Calculated properties

Calculations on tetragonal TaMnPd14 in P4/mmm, #123 with r2SCAN meta-GGA yield a states at Fermi level with spin-orbit coupling of 0.79 per eV per atom.
With r2SCAN meta-GGA, we obtain for B2 CoAl a mean on site force constant (Co) of 200 N/m and a mean on site force constant (Al) of 185 N/m.
With r2SCAN+rVV10, we obtain for alpha-Hg2MoO4 a distance to the next valence band of 0.68 eV.
With r2SCAN meta-GGA, we obtain for triclinic K2BeSnF6 in P1, #1 an energy above hull of 52 meV/atom, a cohesive energy of 4.40 eV/atom, a density of 2.91 g/cm³ and a formation energy with spin-orbit coupling of -2.998 eV/atom.
With HSE06 hybrid DFT, we obtain for orthorhombic CaGa4Se7 in Pmn2_1, #31 a computed least direct gap of 2.89 eV and a computed band gap with spin-orbit coupling of 2.80 eV.
Calculations on rhombohedral LaYMg2Au4 in R-3m, #166 with r2SCAN meta-GGA yield an elastic constant (C11) of 121 GPa, an elastic constant (C12) of 71.0 GPa, an elastic constant (C13) of 65.7 GPa, an elastic constant (C33) of 83.3 GPa, an elastic constant (C44) of 29.7 GPa and an elastic constant (C14) of -0.4 GPa.
With r2SCAN + spin-orbit coupling, we obtain for electron transport in triclinic CsSnSe3 in P-1, #2 a highest power factor over relaxation time (300 K) of 4.6 ×10¹⁰ W/(m K² s), a highest power factor over relaxation time (600 K) of 15 ×10¹⁰ W/(m K² s) and a highest power factor over relaxation time (900 K) of 25 ×10¹⁰ W/(m K² s).
With r2SCAN meta-GGA, we obtain for tetragonal Sc4Co3Cu in P4/mmm, #123 a wavelength (dip in reflectance) of 550 nm and a reflectance (dip in reflectance) of 43 %.
With optPBE-vdW, we obtain for Cd6SeSTe4 in C2 a density of states within about 0.4 eV of the Fermi level of 0.119 states/eV per atom.
Calculations on lithium niobite (LiNbO2) with MS0 yield a volume of 9.5 Å³/atom. Experimentally, it has a volume of 9.66 Å³/atom (diffraction).
Calculations on hexagonal ZrPt2Zn3 in P6/mmm, #191 with r2SCAN meta-GGA yield a bulk modulus of 167 GPa.
Calculations on monoclinic Ti4Ta2Al3C3 in C2/c, #15 with r2SCAN meta-GGA (remark: metallic, and in good metals electrons carry most of the heat) yield a bulk over shear modulus of 1.25, a longitudinal sound speed of 7.11 km/s, a transverse sound speed of 4.42 km/s, a mean sound speed of 4.88 km/s, a Debye temperature of 603 K and a minimum lattice thermal conductivity of 1.5 W/(m K).